By experiment, one obtains for Yb2Ti2O7 (cubic pyrochlore, Fd-3m, 88 atoms per cell, 15 K, neutron powder diffraction) a cell volume of 1001 Å³.
Measurements on Fe4N (Pm-3m, 5 atoms per cell) yield a cell volume of 54.66 Å³.
By experiment, one obtains for Nb3Pt (Pm-3n, Z = 2, single crystal, 300 K, single-crystal X-ray diffraction) a cell volume of 137.8 Å³.
By experiment, one obtains for Sr3MoN4 (C2/c, Z = 12, 293 K, diffraction) a cell volume of 1795 Å³.
Measurements on NdCrO4 (I41/amd, 24 atoms per cell, diffraction) yield a cell volume of 342.2 Å³.
Measurements on PtBi2 (trigonal layered, noncentrosymmetric P31m, P31m, Z = 3, single crystal, single-crystal X-ray diffraction) yield a cell volume of 230.7 Å³.
Measurements on GaN (hexagonal, P63mc, Z = 2, 300 K) yield a cell volume of 45.28 Å³.
By experiment, one obtains for LaAs (NaCl structure, Fm-3m, Z = 4) a cell volume of 232.7 Å³.
By experiment, one obtains for Sb (A7, R-3m, hexagonal axes, 6 atoms per cell, 293 K) a cell volume of 180.1 Å³.
By experiment, one obtains for Gd3GaFeS7 (P63, 24 atoms per cell, 293 K, diffraction) a cell volume of 498.7 Å³.
By experiment, one obtains for LaSb (Fm-3m, Z = 4, powder, X-ray diffraction) a cell volume of 273.4 Å³.
Measurements on ZrO2 (P42/nmc, 6 atoms per cell, diffraction) yield a cell volume of 66.95 Å³.
Measurements on TlSb5S8 (Pc, 56 atoms per cell, diffraction) yield a cell volume of 1424 Å³.
Measurements on SiMoP3O11 (R-3c, hexagonal axes, 192 atoms per cell, diffraction) yield a cell volume of 2453 Å³.
By experiment, one obtains for C8H5FeNO2S (P-1, Z = 2, 100 K, diffraction) a cell volume of 449.1 Å³.
Measurements on Li5Ca7Sn11 (Cmcm, 92 atoms per cell, 293 K, diffraction) yield a cell volume of 2517 Å³.
Measurements on Re7B3 (P63mc, Z = 2, synchrotron powder XRD) yield a cell volume of 238.8 Å³.
By experiment, one obtains for WF6 (Pnma, 28 atoms per cell, diffraction) a cell volume of 402.1 Å³.
By experiment, one obtains for C7H9AuN4S2 (P-1, 46 atoms per cell, 100 K, diffraction) a cell volume of 569.7 Å³.
Measurements on Y5Ge3 (D8_8, P63/mcm, Z = 2) yield a cell volume of 394.2 Å³.
By experiment, one obtains for Mg3Ca(CO3)4 (huntite, R32, hexagonal axes, 60 atoms per cell, 299 K, X-ray diffraction) a cell volume of 612.1 Å³.
Measurements on NpCl4 (ThCl4 type, body-centred tetragonal, I41/amd, Z = 4, X-ray diffraction) yield a cell volume of 507.7 Å³.
Measurements on UOSe (PbFCl type, P4/nmm, 6 atoms per cell) yield a cell volume of 106.2 Å³.
Measurements on Al3Nb (D0_22, I4/mmm, Z = 2, polycrystal, about 0.9 at.% Ni dissolved, X-ray diffraction) yield a cell volume of 126.2 Å³.